Calculated properties

| Crystal | Space group | Case | experiment | Functional | Remark | Result |
|---|---|---|---|---|---|---|
| Rb$_{6}$AlAs$_{3}$ | P2$_{1}$/m, no. 11 | - | - | r2SCAN + SOC | - | valence-band spin splitting 0.00 meV; valence-band spin-splitting strength α$_{v}$ 0.00 eV Å; spin-orbit-induced spin splitting in the conduction band 0.00 meV; conduction-band spin-splitting coefficient α 0.00 eV Å |
| Sc$_{4}$NiPt$_{2}$Ag | R$\bar{3}$m, no. 166 | - | - | r2SCAN meta-GGA | - | partial DOS of Sc 3d states at E$_{F}$ per eV and Sc atom 0.56; partial DOS of Ni 3d states at E$_{F}$ per eV and Ni atom 0.64; partial DOS of Pt 5d states at E$_{F}$ per eV and Pt atom 0.19; partial DOS of Ag 4d states at E$_{F}$ per eV and Ag atom 0.052 |
| monolayer BiOCl on In(101) | - | - | - | r2SCAN+rVV10 | - | work of separation without relaxation 0.285 J/m2; interfacial spacing 3.287 Å; contact work function 3.927 eV; vacuum-level shift ΔE$_{vac}$ upon sheet adsorption 0.413 eV |
| BeSiAsP | I2$_{1}$2$_{1}$2$_{1}$, no. 24 | - | - | HSE06 + SOC | - | intrinsic S$_{aa}$(900 K) 77 uV/K; undoped b-axis Seebeck coefficient at 900 K 147 uV/K; Seebeck tensor component S$_{cc}$ at 900 K without doping -202 uV/K |
| LaAg(CO$_{3}$)$_{2}$ | C2/c, no. 15 | - | - | r2SCAN meta-GGA | - | maximum phonon wavenumber 1596 cm⁻¹; highest LO phonon frequency at Γ 1595 cm⁻¹ |
| wurtzite CdS | P63mc | +2% uniaxial strain along [11-20] | CdS (F-43m): highest zone-centre phonon = 246 cm⁻¹ (film, 4.1 nm, 100 K, in situ resonant Raman) | DFT (PBEsol) | without LO-TO splitting | maximum zone-center phonon frequency (no LO-TO splitting) 294 cm⁻¹ |
| ScTa2C3 | Immm | - | - | r2SCAN meta-GGA | - | C$_{44}$ 200 GPa; C$_{55}$ 238 GPa; C$_{66}$ 204 GPa |
| Ag$_{2}$CdSnSeS$_{3}$ | Cm, no. 8 | (0 1 0) slab | - | r2SCAN+rVV10 | perhaps lowered by a distortion | γ$_{surf}$ 0.6 J/m2 |
| TiPt$_{2}$O$_{6}$ | P$\bar{3}$1m, no. 162 | - | - | DFT (PBEsol) | without LO-TO splitting | maximum zone-center phonon frequency (no LO-TO splitting) 714 cm⁻¹ |
| Mg$_{2}$BiSbO$_{6}$ | R$\bar{3}$, no. 148 | - | - | PBEsol+U+D3(BJ) | - | lowest q = 0 optical phonon frequency ν$_{opt}$ (minus sign if imaginary) 99.71 cm⁻¹; ⟨ε$_{∞}$⟩ 4.737; long-wavelength index of refraction (isotropic average) 2.176; optical anisotropy Δn (n$_{e}$ − n$_{o}$) -0.059 |
| RbCeZn2Br8 | R-3 | - | - | r2SCAN+U | - | absolute value of eQV_zz/h at the zinc nucleus 12.7 MHz; highest zero-field quadrupole resonance frequency of the Zn nuclei 3.82 MHz |
| Tl$_{2}$Al$_{3}$P$_{3}$S$_{3}$ | Pmm2, no. 25 | - | - | r2SCAN meta-GGA | - | calculated lowest direct band-gap energy E$_{dir}$ 0.989 eV |